First-principles data

Calculations on hcp Re with PET-OMAD-S (machine-learned potential) yield a mean linear thermal expansion coefficient at 300 K of 5.403 10⁻⁶/K, a mean Grüneisen parameter at 300 K of 1.954, a heat capacity at constant pressure at 300 K of 24.30 J/(mol K) and an entropy at 298.15 K of 37.45 J/(mol K). Measurements on Re (P63/mmc) find a linear thermal expansion coefficient of 6.7 10⁻⁶/K (hcp, 293 K), a Grüneisen parameter of 2.44, a heat capacity of 25.7 J/(mol K) (hexagonal, 298 K) and a standard entropy of 36.9 J/(mol K) (298.15 K, evaluated compilation).
With r²SCAN, we obtain for RuRh3 in #221 a mean linear thermal expansion coefficient at 300 K of 8.128 10⁻⁶/K, a mean Grüneisen parameter at 300 K of 2.457, a heat capacity at constant pressure at 300 K of 99.20 J/(mol K) and an entropy at 298.15 K of 126.20 J/(mol K).
With PET-OMAD-S (machine-learned potential), we obtain for zircon-type LuPO4 in #141 a mean linear thermal expansion coefficient at 300 K of -0.374 10⁻⁶/K, a thermal expansion coefficient across the c axis at 300 K of 0.710 10⁻⁶/K, a thermal expansion coefficient along the c axis at 300 K of -2.542 10⁻⁶/K, a mean Grüneisen parameter at 300 K of -0.050, a heat capacity at constant pressure at 300 K of 103.92 J/(mol K) and an entropy at 298.15 K of 110.94 J/(mol K). Experimentally, it has a linear thermal expansion coefficient of 6.44 10⁻⁶/K (zircon, 298 to 1273 K, average over axes, high-temperature XRD), a linear thermal expansion coefficient of 6 10⁻⁶/K (in the basal plane, 298 to 1273 K, high-temperature powder XRD), a linear thermal expansion coefficient of 7.2 10⁻⁶/K (along c, 298 to 1273 K, high-temperature powder XRD), a heat capacity of 99.72 J/(mol K) (298.15 K, fit to adiabatic and drop calorimetry) and a standard entropy of 99.72 J/(mol K) (298.15 K, adiabatic calorimetry).
With GGA-PBEsol, we obtain for calcite LuBO3 a mean linear thermal expansion coefficient at 300 K of 2.230 10⁻⁶/K, a mean Grüneisen parameter at 300 K of 0.409, a heat capacity at constant pressure at 300 K of 82.55 J/(mol K) and an entropy at 298.15 K of 90.25 J/(mol K). In the lab, it shows a linear thermal expansion coefficient of 11.69 10⁻⁶/K (along c, 293 K, high-temperature powder XRD).
With PET-OMAD-S (machine-learned potential), we obtain for IrF3 in #167 a mean linear thermal expansion coefficient at 300 K of 11.16 10⁻⁶/K, a mean Grüneisen parameter at 300 K of 0.737, a heat capacity at constant pressure at 300 K of 80.40 J/(mol K) and an entropy at 298.15 K of 89.00 J/(mol K).
Calculations on Zr2HfGeO8 in #82 with r²SCAN yield a mean linear thermal expansion coefficient at 300 K of 5.973 10⁻⁶/K, a mean Grüneisen parameter at 300 K of 1.413, a heat capacity at constant pressure at 300 K of 221.3 J/(mol K) and an entropy at 298.15 K of 205.1 J/(mol K).
With GGA-PBEsol, we obtain for Mg2Cu2SnSb in P-4m2 a mean linear thermal expansion coefficient at 300 K of 15.68 10⁻⁶/K, a mean Grüneisen parameter at 300 K of 1.716, a heat capacity at constant pressure at 300 K of 146.16 J/(mol K) and an entropy at 298.15 K of 203.88 J/(mol K).
With r²SCAN, we obtain for zinc-blende MgSe in #216 a mean linear thermal expansion coefficient at 300 K of 5.494 10⁻⁶/K, a mean Grüneisen parameter at 300 K of 0.573, a heat capacity at constant pressure at 300 K of 45.94 J/(mol K) and an entropy at 298.15 K of 64.06 J/(mol K). Experiment gives MgSe (phase not stated) a standard entropy of 62.8 J/(mol K) (298 K). Experiment gives MgSe (rock salt, Fm-3m) a heat capacity of 47.98 J/(mol K) (298 K).
With r²SCAN, we obtain for PdCu in #166 a mean linear thermal expansion coefficient at 300 K of 13.03 10⁻⁶/K, a thermal expansion coefficient across the c axis at 300 K of 13.16 10⁻⁶/K, a thermal expansion coefficient along the c axis at 300 K of 12.76 10⁻⁶/K, a mean Grüneisen parameter at 300 K of 2.270, a heat capacity at constant pressure at 300 K of 49.38 J/(mol K) and an entropy at 298.15 K of 70.16 J/(mol K).
Calculations on zinc-blende Si0.5Ge0.5 (at 3 GPa) with GGA-PBEsol yield a mean linear thermal expansion coefficient at 300 K of 2.951 10⁻⁶/K, a mean Grüneisen parameter at 300 K of 0.484, a heat capacity at constant pressure at 300 K of 21.34 J/(mol K) and an entropy at 298.15 K of 25.23 J/(mol K).
Calculations on rhombohedral GeSe in R3m with PET-OMAD-S (machine-learned potential) yield a mean linear thermal expansion coefficient at 300 K of 25.46 10⁻⁶/K, a mean Grüneisen parameter at 300 K of 1.493, a heat capacity at constant pressure at 300 K of 50.06 J/(mol K) and an entropy at 298.15 K of 81.52 J/(mol K). Measurements on GeSe (Pnma) find a heat capacity of 49.9 J/(mol K) (298 K) and a standard entropy of 78.2 J/(mol K) (298 K).